Calculated properties

At the r²SCAN level, V8Al4CN3 (#164) shows a net magnetization of 0.0 μB per atom.

At the HSE06 + SOC level, electron transport in Ga4AsP3 (#215) shows a peak τ-scaled power factor σS²/τ at 300 K under the constraint abs(S) ≥ 100 μV K⁻¹ of 2.1 ×10¹⁰ W/(m K² s).

According to r2SCAN+U+rVV10, Ni2Ge(BO3)2(01-15) (#148) (outermost layer O, subsurface NiBO2) has a μ_loc (topmost Ni atoms) of 1.62 μ_B.

At the r2SCAN + SOC level, free holes in SrGeWO6 (#149) (remark: The holes are so heavy that they may hop rather than move in bands, which the calculation assumes) shows a maximum PF/τ at 300 K of 20 ×10¹⁰ W/(m K² s), a maximum PF/τ at 600 K of 25 ×10¹⁰ W/(m K² s) and a maximum PF/τ at 900 K of 26 ×10¹⁰ W/(m K² s).

At the r2SCAN+rVV10 level, the 119Sn Mössbauer effect in HgSnSe (#156) shows a chemical isomer shift of tin relative to SnO2 or CaSnO3 of 3.18 mm/s, a Sn quadrupole splitting of 0.35 mm/s, a main component V_zz of the EFG tensor at Sn of -4.27 ×10²¹ V/m² and a Sn quadrupolar asymmetry parameter η_Q of 0.00.

At the r2SCAN+rVV10 level, C16H16N2O2 (#2) shows a main component V_zz of the EFG tensor at O of -14.6 ×10²¹ V/m², an O quadrupolar asymmetry parameter η_Q of 0.28, an absolute value of eQV_zz/h at the oxygen nucleus of 9.03 MHz, a highest NQR transition frequency for O of 2.67 MHz, a main component V_zz of the EFG tensor at N of -6.24 ×10²¹ V/m² and a N quadrupolar asymmetry parameter η_Q of 0.39.

At the r²SCAN level, Pt2NiIn (#139) (remark: metallic, and in good metals electrons carry most of the heat) shows a B/G ratio of 3.05, a P-wave velocity V_P of 4.27 km/s, a transverse sound velocity of 2.04 km/s, a Debye-averaged speed of sound of 2.29 km/s, a Debye temperature θ_D of 275 K and a minimum phonon thermal conductivity of 0.76 W m⁻¹ K⁻¹.

At the r²SCAN level, NbMoSi (#62) shows an average volume per atom of 15 Å^3/atom.

According to Boltzmann transport with scattering in proportion to the density of states (r2SCAN's bands fitted to HSE06's, with spin-orbit coupling), PbZrO4 (#13) (temperature: 300, bands: hse06, doping: 18) has a Seebeck coefficient at 300 K and an electron concentration of 10¹⁸ cm⁻³ with a scattering rate proportional to the density of states of -375 μV K⁻¹ and a thermopower at 300 K for hole doping of 10¹⁸ cm⁻³ (scattering rate ∝ DOS) of 654 μV K⁻¹.

At the r²SCAN level, SmMn2Si2 (#139) (remark: 4f moments left out) shows a normalized volume derivative of the magnetic moment, (V/M)(dM/dV) of 0.85 and a K of 93.6 GPa.

At the Boltzmann equation in r2SCAN+rVV10 level, Be5Sb2SiTe4 (#115) (temperature: 300) shows an isotropically averaged lattice contribution to the thermal conductivity at 300 K (vdW-corrected r2SCAN) of 55.0 W m⁻¹ K⁻¹, a minimum principal component of κ_ph(300 K) from the BTE at the r²SCAN level of 36.23 W m⁻¹ K⁻¹, a ratio of κ_L in the most conductive direction to that in the least conductive at 300 K (Boltzmann transport, r²SCAN) of 1.78, a mean relative phonon linewidth at 300 K (BTE, r2SCAN) of 0.23 % and a relative coherence contribution to the lattice thermal conductivity at 300 K (BTE, r2SCAN) of 0.16 %.

According to r²SCAN, BaMg2In (P4/nmm) has a resistivity–mean free path product along the worst axis of 52.7 ×10⁻¹⁶ Ω m².

According to r²SCAN, Rb4Ca3H10 (#139) has an average volume of rubidium atoms by Bader partitioning of 29.7 Å3, an average volume of calcium atoms by Bader partitioning of 14.4 Å3 and an average volume of hydrogen atoms by Bader partitioning of 16.9 Å3.

At the r2SCAN+rVV10 with HSE06 band edges level, vanadium incorporated on the scandium sublattice in ScI3 (#148) shows a number of unpaired spins in charge state +1 of 1, a number of unpaired spins in charge state 0 of 2 and a number of unpaired spins in charge state -1 of 3.

According to r2SCAN+rVV10, C6H9NO5S (#4) has an absolute value of eQV_zz/h at the sulfur nucleus of 9.19 MHz and a highest NQR transition frequency for S of 4.66 MHz.

At the r²SCAN level, Mg2InVO6 (R3) (remark: signs depend on the cell's orientation) shows a r33^ion of 13.4 pm/V, a r13^ion of 6.18 pm/V, a r51^ion of 4.93 pm/V, a r41^ion of -0.52 pm/V, a r11^ion of 0.38 pm/V and a r22^ion of 0.16 pm/V.

At the r2SCAN+rVV10 level, Cs2Mg3S4 (Ibam) shows an absolute value of eQV_zz/h at the sulfur nucleus of 1.97 MHz and a highest NQR transition frequency for S of 1.11 MHz.

At the r2SCAN+rVV10 level, La2H2ICl3 (P3m1) shows a main component V_zz of the EFG tensor at I of 7.99 ×10²¹ V/m², an I quadrupolar asymmetry parameter η_Q of 0.00, an absolute value of eQV_zz/h at the iodine nucleus of 133 MHz and a highest NQR transition frequency for I of 39.9 MHz.

According to GGA-PBEsol, Ta5Ru (#12) (uniaxial strain ε = +3% along [010]) has an average volume per atom of 17 Å^3/atom.

At the r2SCAN + SOC level, ScRh3C (Pm-3m) (remark: The undoped crystal's own electrons and holes change the coefficient by 10 μV/K or more up to 10²⁰ per cm³ at 300 K, up to 10²¹ at 600 K and up to 10²¹ at 900 K, and the second set's often at heavier doping and lower temperature too. Those values hang on the overlap, and on giving electrons and holes the same relaxation time. r2SCAN can close a real gap. HSE06 gives these bands no gap) shows an intrinsic Seebeck coefficient at 300 K with DOS scattering of 60 μV K⁻¹, an intrinsic Seebeck coefficient at 600 K with DOS scattering of 17 μV K⁻¹ and an intrinsic Seebeck coefficient at 900 K with DOS scattering of -2 μV K⁻¹.

At the r²SCAN level, Sr2ZnAl3 (#8) shows an avg. Bader charge (Sr) of 1.28 e, an avg. Bader charge (Zn) of -0.97 e and an avg. Bader charge (Al) of -0.53 e.

At the r²SCAN level, Li2V2O3(PO4)2 (#18) shows an electron m* (∥ a) of 1.0 m0 and an electron effective mass along the b axis of 6.8 m0.

According to r²SCAN, BN (F-43m) has a formation energy per atom of -1.3 eV per atom. In experiments on it, the formation enthalpy is -266.9 kJ/mol, or -1.383 eV/atom (powder, 298.15 K, fluorine bomb calorimetry).

At the r²SCAN level, W3PdB3 (#63) shows a main component V_zz of the EFG tensor at Pd of -3.85 ×10²¹ V/m², a Pd quadrupolar asymmetry parameter η_Q of 0.65, an absolute value of eQV_zz/h at the palladium nucleus of 61.4 MHz and a highest NQR transition frequency for Pd of 17.2 MHz.